1. MgPd₁₂Bi₃ (space group P4/mmm): r2SCAN Mg–Pd nearest-neighbor distance 2.79 Å, closest Pd–Pd contact distance 2.79 Å, Pd–Bi nearest-neighbor distance 2.81 Å
2. Ca₄P₂O(110)/BaSrTi₂O₆(110) [perovskite (100)] heterojunction: r2SCAN+rVV10 with HSE06 band edges valence band step from the substrate to the film 2.80 eV, conduction band step from the substrate to the film 1.53 eV
3. (101̄0) Li₂TaNbO₆ surface (space group R3), terminated by 2 O, with Li₂TaNbO₂ beneath: r2SCAN surface energy γ̄ (mean of top and bottom surfaces) 1.29 J/m2, ESS − EV (filled surface states) 0.34 eV, mean tensile surface stress τ (in-plane average) -0.2 N/m
4. K₃LaNp₂Te₆ (space group C2/m): r2SCAN+rVV10 mean atomic volume 37.3 Å³/atom
5. Al₂O₃ (alumina) (space group R3̄): r2SCAN mean atomic volume 8.9 Å³/atom [measured: Al2O3 (R-3c): volume 8.50 Å³/atom (diffraction)]
6. VRuPtAu (space group Pmmm): PBEsol+DMFT largest paramagnetic-state d-shell local moment at long times 0.730 Bohr magnetons, highest instantaneous on-site magnetic moment of the d electrons 1.998 Bohr magnetons, quasiparticle mass renormalization 1.536
7. (1 0 1) Zr₅Pt₂In₄ surface (space group Pnma): r2SCAN surface energy γ 1.66 J/m2
8. K₂CuVSe₄ (space group Fddd): r2SCAN + SOC (remark: The undoped crystal's own electrons and holes change the coefficient by 10 μV/K or more up to 10¹⁸ per cm³ at 900 K, and the second set's often at heavier doping and lower temperature too. Those values hang on the gap, and on giving electrons and holes the same relaxation time. r2SCAN usually makes a gap too narrow) intrinsic Saa(600 K) 440 uV/K, intrinsic Saa(900 K) 381 uV/K, undoped thermopower at 900 K with ∇T along c -116 uV/K
9. La2AlGaO6 (space group R-3): PBEsol+SOC electron effective mass 1.32 m_0
10. Hf2TiPtN (space group P4/mmm): r2SCAN magnitude of the Ti spin magnetic moment with spin-orbit coupling 0.25 Bohr magnetons
11. La₃Pt₂ZnIn₃ (space group P6̄2m): r2SCAN elastic shear modulus 36.9 GPa, elastic modulus 96.2 GPa, Poisson's ratio 0.30, volumetric mass density 9.28 g/cm³, bulk modulus under hydrostatic loading 81.5 GPa, universal anisotropy index (5G_V/GR + KV/KR − 6) 0.31
12. GaIn₃N₂Sb₂ (space group Pm), +2.4% strain along the [001] axis, no transverse cell relaxation: r2SCAN nearest-neighbor distance averaged over all atoms 2.273 Å, smallest first-neighbour distance of gallium 1.962 Å, longest Ga–X distance (X = first-shell neighbor) 1.962 Å
13. Mg₃SiO₄F₂ norbergite: HSE06 theoretical smallest direct band-gap energy Eg,dir 7.19 eV, theoretical fundamental gap including spin–orbit effects 7.19 eV
14. WPd3 (space group I4/mmm): HSE06 wavenumber of the lowest-lying optical phonon at the Brillouin zone centre (negative if imaginary) 118.4 cm-1
15. Hg₃Se₂S (space group Cc): r2SCAN + SOC (remark: The undoped crystal's own electrons and holes change the coefficient by 10 μV/K or more up to 10¹⁹ per cm³ at 300 K, up to 10²⁰ at 600 K and up to 10²⁰ at 900 K, and the second set's often at heavier doping and lower temperature too. Those values, of which some even have their sign reversed, hang on the gap, and on giving electrons and holes the same relaxation time. r2SCAN can close a real gap. HSE06 gives these bands no gap) intrinsic conductivity per relaxation time σ/τ at 300 K along the least conductive axis 0.83 ×10¹⁸ per Ω m s, intrinsic conductivity per relaxation time σ/τ at 600 K along the least conductive axis 2.2 ×10¹⁸ per Ω m s, intrinsic conductivity per relaxation time σ/τ at 900 K along the least conductive axis 4.0 ×10¹⁸ per Ω m s
16. KH(100)/CuInSe₂(110) heterojunction: r2SCAN+rVV10 with HSE06 band edges valence band step from the substrate to the film -1.56 eV, conduction band step from the substrate to the film 2.20 eV
17. AlGa₃O₆ (space group Pc): r2SCAN average ε∞ 3.937, mean long-wavelength refractive index 1.984
18. BaGa₂Si₂ (space group Pnma): r2SCAN Ga–Si nearest-neighbor distance 2.48 Å, Ba–Si nearest-neighbor distance 3.30 Å
19. K₂AcUSe₄ (space group P2/m): r2SCAN+rVV10 magnetic moment 0.38 Bohr magnetons per atom
20. MgZn4Se5 (space group I-4m2), -1.5% biaxial strain in the (001) plane: r2SCAN wavenumber of the lowest-lying optical phonon at the Brillouin zone centre (negative if imaginary) 47.82 cm-1, average ε∞ 5.891, mean long-wavelength refractive index 2.427, Δn (ne − no) -0.005
21. Ba₂Pd₆AuP (space group C2/m): r2SCAN average Bader volume of Ba 26.3 Å³, average Bader volume of Pd 20.7 Å³, average Bader volume of Au 25.2 Å³, average Bader volume of P 14.7 Å³
22. Sc₃NpS₆ (space group P2₁/m): HSE06 theoretical smallest direct band-gap energy Eg,dir 0.89 eV
23. C₁₄H₁₀N₆S₄Zn (space group P2₁2₁2), P_N, on the 4c site with fractional coordinates (0.05, 0.88, 0.98): r2SCAN+rVV10 with HSE06 band edges unpaired electron count at charge +2 0.00, unpaired electron count at charge +1 1, unpaired electron count at charge 0 0.00
24. GaAl2B2Sb5 (space group R3m), R3m order with 20% unlike pairs: PET-OMAD-S (machine-learned potential) mean atomic volume 24.2 Å³/atom